tetragonal YLuV<sub>2</sub>O<sub>8</sub> (I-4, #82) | r2SCAN | frequency of the lowest Γ-point optical mode (negative values denote imaginary frequencies) 128.5 cm-1 | one-third of the trace of the high-frequency dielectric tensor 4.716 | n<sub>∞</sub> (orientational average) 2.172 | n<sub>e</sub> − n<sub>o</sub> -0.103
cubic Ba<sub>2</sub>HgIn (Fm-3m, #225) | PBEsol | frequency of the lowest Γ-point optical mode (negative values denote imaginary frequencies) 44.62 cm-1
cubic NaAg<sub>3</sub>TiS<sub>4</sub> (P-43m, #215) | PBEsol | frequency of the lowest Γ-point optical mode (negative values denote imaginary frequencies) 42.27 cm-1 | one-third of the trace of the high-frequency dielectric tensor 5.679 | n<sub>∞</sub> (orientational average) 2.383 | n<sub>e</sub> − n<sub>o</sub> 0.000
rhombohedral NiCu<sub>2</sub>In<sub>4</sub> (R-3m, #166), +2% biaxial strain in the (0001) plane | r2SCAN | frequency of the lowest Γ-point optical mode (negative values denote imaginary frequencies) 68.09 cm-1
rhombohedral NiAu<sub>2</sub>In<sub>4</sub> (R-3m, #166), on the lattice of PdAu2In4 | PET-OMat-S (machine-learned potential) | frequency of the lowest Γ-point optical mode (negative values denote imaginary frequencies) 42.75 cm-1
tetragonal Fe<sub>4</sub>Sn<sub>3</sub> (I4/mmm, #139) | PET-OMat-S (machine-learned potential) | frequency of the lowest Γ-point optical mode (negative values denote imaginary frequencies) 42.59 cm-1
hexagonal TaPdGe (P-6m2, #187) | PET-OMat-S (machine-learned potential) | frequency of the lowest Γ-point optical mode (negative values denote imaginary frequencies) 83.03 cm-1
orthorhombic Ag<sub>4</sub>Al (Immm, #71) | EAM (force field) | frequency of the lowest Γ-point optical mode (negative values denote imaginary frequencies) 52.50 cm-1
trigonal Rh<sub>3</sub>Ag<sub>2</sub>Sb (P-3m1, #164), +2.4% biaxial strain in the (0001) plane, other dimensions held | PET-OMAD-S (machine-learned potential) | frequency of the lowest Γ-point optical mode (negative values denote imaginary frequencies) 72.60 cm-1
ZrGeO4 (I41/a), +0.8% biaxial strain in the (100) plane | rigid-ion Morse (force field) | frequency of the lowest Γ-point optical mode (negative values denote imaginary frequencies) 160.7 cm-1
trigonal AuAg<sub>4</sub>In (P3m1, #156) | PET-OMAD-S (machine-learned potential) | frequency of the lowest Γ-point optical mode (negative values denote imaginary frequencies) 33.42 cm-1
tetragonal Cs<sub>2</sub>GeF<sub>2</sub>Cl<sub>4</sub> (I4/mmm, #139), at 4 GPa | r2SCAN | frequency of the lowest Γ-point optical mode (negative values denote imaginary frequencies) 16.82 cm-1 | one-third of the trace of the high-frequency dielectric tensor 2.811 | n<sub>∞</sub> (orientational average) 1.677 | n<sub>e</sub> − n<sub>o</sub> -0.070
LuCuSe2 (Pnma) | r2SCAN | frequency of the lowest Γ-point optical mode (negative values denote imaginary frequencies) 34.16 cm-1 | average κ<sub>L</sub> at 300 K 1.220 W/m-K | κ<sub>l</sub>,avg (300 K, no isotope scattering) 1.222 W/m-K
Mg6Cu2Pd (P-3m1) | PBEsol | frequency of the lowest Γ-point optical mode (negative values denote imaginary frequencies) 47.85 cm-1 | basal-plane resistivity due to electron-phonon scattering at 300 K 5.873 μΩ cm | ρ<sub>ph</sub>(300 K) along c 7.396 μΩ cm | λ<sub>e</sub>-ph 0.280 | electronic mean free path at T = 300 K 17.04 nm
NbOCl2Br (C2/m), at 8 GPa | rVV10 | frequency of the lowest Γ-point optical mode (negative values denote imaginary frequencies) 28.29 cm-1
cubic spinel Ge<sub>3</sub>N<sub>4</sub>, at 5 GPa | PBEsol | frequency of the lowest Γ-point optical mode (negative values denote imaginary frequencies) 151.8 cm-1 | one-third of the trace of the high-frequency dielectric tensor 6.757 | n<sub>∞</sub> (orientational average) 2.599 | n<sub>e</sub> − n<sub>o</sub> 0.000; vs experiment: Ge3N4 (Fd-3m) at ambient pressure: refractive index = 2.4 (Brillouin scattering combined with laser ultrasonics)
TaRu5Si4 (P4/mmm), -1.5% biaxial strain in the (110) plane | r2SCAN | frequency of the lowest Γ-point optical mode (negative values denote imaginary frequencies) 32.28 cm-1
trigonal ordered CaAuP<sub>0.5</sub>As<sub>0.5</sub> (P3m1, #156), at 4 GPa | HSE06 | frequency of the lowest Γ-point optical mode (negative values denote imaginary frequencies) 24.95 cm-1
trigonal In<sub>4</sub>N<sub>3</sub>P (P3m1, #156) | r2SCAN | frequency of the lowest Γ-point optical mode (negative values denote imaginary frequencies) 45.24 cm-1
TlBiCl6 (P312), on the lattice of InBiCl6 | r2SCAN+D3(BJ) | frequency of the lowest Γ-point optical mode (negative values denote imaginary frequencies) 30.91 cm-1
Mg2Cd3Se3Te2 (R3m), -1.2% uniaxial strain along [0001] | PBEsol | frequency of the lowest Γ-point optical mode (negative values denote imaginary frequencies) 21.71 cm-1
tetragonal MoRu<sub>4</sub>Al<sub>3</sub> (P4/mmm, #123) | PBEsol | frequency of the lowest Γ-point optical mode (negative values denote imaginary frequencies) 141.2 cm-1
monoclinic HgNO<sub>2</sub> (P2<sub>1</sub>/c, #14), at 6 GPa | r2SCAN+D3(BJ) | frequency of the lowest Γ-point optical mode (negative values denote imaginary frequencies) 27.87 cm-1
tetragonal ZrSnO<sub>4</sub> (I-4m2, #119), +2.4% biaxial strain in the (001) plane | rigid-ion Morse (force field) | frequency of the lowest Γ-point optical mode (negative values denote imaginary frequencies) 176.5 cm-1